Computed values

DFT-r2SCAN gives orthorhombic LaMn6Al6 [Imm2] a stiffness coefficient c11 of 218 GPa, a stiffness coefficient c12 of 18.8 GPa, a stiffness coefficient c13 of 27.6 GPa, a stiffness coefficient c22 of 199 GPa, a stiffness coefficient c23 of 38.6 GPa and a stiffness coefficient c33 of 141 GPa.
When unstrained YVO4 (I41/amd) is measured, the static permittivity is 11.03 (polycrystal, microwave TE01δ resonator). DFT-r2SCAN gives wakefieldite (YVO4) (-4.5% biaxial strain in the (001) plane) an ε(0) of 11.8.
DFT-r2SCAN gives YSbO3 [R3m] a bulk modulus B of 71 GPa.
r²SCAN+U+rVV10 gives trigonal RbNiAsCl6 [P312] an on-site magnetic moment m_Ni of 1.69 Bohr magnetons and an on-site magnetic moment m_Cl of 0.04 Bohr magnetons.
r²SCAN+rVV10 with HSE06 band edges predicts that a vacancy on the Mg sublattice in orthorhombic Sr2MgBiSb [Cmc2_1] (remark: further charges may be stable) has an unpaired-electron count n_unp at a net charge of -1 of 1 and an unpaired-electron count n_unp at a net charge of -2 of 0.00.
HSE06+D3 gives chalcopyrite ZnGeSb2 a net spin moment of 0.00 μB/atom.
DFT-r2SCAN predicts that V2CrRu [Fm-3m] has an optical dielectric constant (real part, 633 nm) of 14 and an ε″(633 nm) of 39.
Measurements on GeBi2Te4 (R-3m) find a band gap of 0.2 eV (0 K). DD-r²SCANH gives rhombohedral GeBi2Te4 [R-3m] a theoretical largest spacing between adjacent energy levels near the Fermi level of 0.929 eV and a theoretical energy separation between the highest filled and lowest empty states of 0.929 eV.
DFT-r2SCAN gives orthorhombic La3Cu3Au [Imm2] a total spin mag. moment incl. SO coupling of 0.50 μB per formula unit.
r²SCAN+rVV10 with HSE06 band edges gives N on Te's site in CaTe2 [Pa-3] (in the growth that favours it most) a defect formation energy ΔH_D,q (q = +1, E_F = E_V) of 3.30 eV, a defect formation energy ΔH_D,q (q = 0, E_F = E_V) of 3.78 eV and a defect formation energy ΔH_D,q (q = -1, E_F = E_V) of 4.63 eV.
MACE-MPA-0 (machine-learned potential) predicts that tetragonal Y3Rh2Ag [P4/mmm] has a bulk modulus B of 81 GPa.
DFT-r2SCAN gives monoclinic ScGa6Al2 [P2_1/c] a Ga–Al nearest-neighbor distance of 2.65 Å, a distance between nearest gallium atoms of 2.65 Å and a Sc–Ga nearest-neighbor distance of 2.79 Å.
DFT-r2SCAN predicts that orthorhombic CrCoP2 [Pmc2_1] has a Bader partial charge averaged over Cr sites of 0.92 e, a Bader partial charge averaged over Co sites of 0.23 e and a Bader partial charge averaged over P sites of -0.57 e.
DFT-r2SCAN predicts that tetragonal BaRhIrGa2 [I-4m2] has an EFG V_zz (Ga) of 3.76 ×10²¹ V/m², a Ga-site field-gradient asymmetry parameter of 0.94, a Ga quadrupolar coupling constant C_Q (absolute value) of 15.5 MHz and a highest Ga NQR frequency of 8.84 MHz.
DFT-r2SCAN gives trigonal MgZn2SeTe2 [P3m1] a lowest zone-center optical phonon frequency (negative if imaginary) of 36.49 cm⁻¹, a lattice thermal conductivity at 300 K, averaged over x, y and z of 6.800 W/(m K), a κ_L perpendicular to c at 300 K of 7.014 W/(m K), a c-axis component of the lattice thermal conductivity tensor at 300 K of 6.372 W/(m K) and a directionally averaged lattice thermal conductivity at 300 K without isotope scattering of 7.053 W/(m K).
r²SCANh gives CaSn2Te3 [Immm] a formation energy of -0.80 eV/atom.